Simulation summary

HfZn5 (Cmmm, #65) / r²SCAN / imaginary part of the interband dielectric function at 3 eV 16 / imaginary part of the interband dielectric function at 5 eV 8.8
PdO2 (P-3m1, #164) / LDA+U / conduction-band effective mass 0.64 m0
BaSrAg (I4mm, #107) / WC (remark: doubtful) / mean Fermi speed 3.427 10⁵ m/s
N2O (Pnma, #62), at 1 GPa / rVV10 / lowest ω_opt(Γ) (< 0 if imaginary) 31.99 cm⁻¹
RbZnMoF6 (Imma, #74) / r2SCAN+U / closest Zn–F contact distance 1.94 angstrom / closest Mo–F contact distance 2.05 angstrom / closest Rb–F contact distance 2.87 angstrom
Ti2Cu3Si (P63/mmc, #194) / r²SCAN / G 95.1 GPa / elastic modulus 238 GPa / Poisson's ratio 0.25 / volumetric mass density 6.56 g/cm³ / bulk modulus −V(∂P/∂V) 161 GPa / universal anisotropy index A^U 0.01
Rh2HfSi (Fm-3m, #225) / r²SCAN / formation energy from the elements -0.84 eV atom⁻¹
BaPtBi (Imma, #74) / r2SCAN+rVV10 / lightness (L*) 73 / a* 0.00 / color parameter b* 1 / CIELAB chroma C* 1
Ti2Pd3 (C2/m, #12), In_Ti defect, 1-in-12 replacement / HSE (remark: doubtful: it includes the strain energy of another functional's geometry) / ΔE_sub -0.24 eV
C6H2BrF3 (Pc, #7) / r2SCAN+rVV10 shifted to the HSE06 gap / n (E ∥ b, λ = 589 nm) 1.60 / n(589 nm) at 29° from the a axis 1.78 / RI at 589 nm (37° from the c axis) 1.94
Rb3LaPu2S6 (C2/m, #12) / r2SCAN+rVV10 / average Bader volume of Rb 28.1 Å3 / average Bader volume of La 21.4 Å3 / average Bader volume of Pu 21.0 Å3 / average Bader volume of S 33.5 Å3
In5Se5Br (Pmn21, #31) / r2SCAN+rVV10 / hole effective mass along the c axis 0.64 m0 / hole effective mass along a 0.72 m0 / mh* (∥ b) 1.2 m0
Ce2Ti2O5S2 (I4/mmm, #139) / r²SCAN / on-site magnetic moment m_Ce 0.83 Bohr magnetons / on-site magnetic moment m_Ti 0.04 Bohr magnetons
SrIn2S4 (Fddd, #70) / r2SCAN+rVV10 / energy separation ΔE to the next valence band 0.00 eV
V8GaC4 (C2/m, #12) / r²SCAN / single-crystal elastic constant C44 48.0 GPa / single-crystal elastic constant C55 107 GPa / single-crystal elastic constant C66 70.8 GPa / single-crystal elastic constant C15 14.3 GPa / single-crystal elastic constant C25 22.2 GPa / single-crystal elastic constant C35 -20.3 GPa
InAs3O9 (Cc, #9) / r²SCAN / highest LO frequency of the IR-active modes 1008 cm⁻¹
CaFeO3 (P-1, #2) / HSE / largest unsigned sphere-projected magnetic moment among iron sites 3.22 Bohr magnetons; vs measured: CaFeO3 (Pnma): ordered moment = 3.5 μB (for Fe, the larger of two Fe moments, in a spiral model, at 15 K, by neutron diffraction, on a powder)
La6Rh20P13 (P-3) / r²SCAN / principal component of the electric field gradient at the lanthanum site -5.34 ×10²¹ V/m² / EFG asymmetry parameter η at the La site 0.97 / La quadrupolar coupling magnitude 26.6 MHz / maximum lanthanum nuclear quadrupole resonance (NQR) frequency 5.12 MHz
Sc2RuIr (P4/mmm, #123) / r²SCAN / G 78.4 GPa / elastic modulus 203 GPa / Poisson's ratio 0.30 / volumetric mass density 9.71 g/cm³ / bulk modulus −V(∂P/∂V) 167 GPa / universal anisotropy index A^U 0.08
ordered Na0.75Li0.25At (Cmmm, #65) / r2SCAN+rVV10 / conduction-band density-of-states effective mass 0.21 m0 / conduction-band effective DOS at 300 K 2.4e+18 per cm³ / ΔE to next CB 1.17 eV / hole effective mass 1.4 m0 / DOS effective mass m*_DOS (holes) 4.2 m0 / effective DOS Nv (T = 300 K) 2.1e+20 per cm³
YBiSe3 (R3m, #160) / r2SCAN shifted to the HSE06 gap with spin–orbit coupling / refractive index n (λ → ∞) 3.43 / optical permittivity ε_opt 11.8 / RI at 589 nm 3.75 / birefringence Δn at long wavelengths 0.318 / birefringence Δn at 589 nm 0.044 / direct absorption edge (α = 1 μm⁻¹) 0.79 eV
Li2NiMo3N6 (P6322, #182), (10-13) face / r²SCAN / specific surface energy 1.66 J m-2
Ta8Ru (I4/mmm, #139) / DFT-LDA (remark: doubtful: it includes the strain energy of another functional's geometry) / formation energy from the elements -0.11 eV atom⁻¹
InAlO3 (C2/m) / r²SCAN / volumetric mass density 5.35 g/cm³ / cohesion energy 5.45 eV atom⁻¹
double perovskite Ba2ScTaO6 (Fm-3m), N on O's site / r2SCAN with HSE06 band edges / trap level Et − Ev (+/0) 1.44 eV / trap depth Ec − Et (+/0) 3.22 eV / trap level Et − Ev (0/-) 1.83 eV / trap depth Ec − Et (0/-) 2.82 eV
CaIr2Zn9 (I41/amd) / r²SCAN / lightness (L*) 81 / a* 2 / color parameter b* 0.00 / CIELAB chroma C* 2
Ba2Cu12Zn5 (R-3m) / r²SCAN / formation energy from the elements -0.01 eV atom⁻¹
PbTi3O7 (P21/m, #11), Mn_Ti defect, lattice site 2e (0.55, 0.25, 0.9), growth environment where the defect forms most readily / r2SCAN with HSE06 band edges / defect formation energy at the valence band maximum (q = 0) 0.11 eV / defect formation energy at the valence band maximum (q = -1) 1.93 eV / defect formation energy at the valence band maximum (q = -2) 4.42 eV
Mn3FeCo2 (P4/mmm, #123) / MACE-MPA-0 (machine-learned potential) / formation energy from the elements 0.00 eV atom⁻¹
Ti2Hg (I4/mmm, #139) / HSE / lowest ω_opt(Γ) (< 0 if imaginary) 90.16 cm⁻¹
MgAlInSiO6 (R3, #146) / HSE / calculated minimum direct band gap 5.603 eV / orientationally averaged effective hole mass (harmonic average) 1.992 m0
1T-Sc2CCl2 / r2SCAN+rVV10 / conduction-band density-of-states effective mass 2.0 m0 / conduction-band effective DOS at 300 K 7.1e+19 per cm³ / ΔE to next CB 2.95 eV / hole effective mass 1.9 m0 / DOS effective mass m*_DOS (holes) 4.1 m0 / effective DOS Nv (T = 300 K) 2.1e+20 per cm³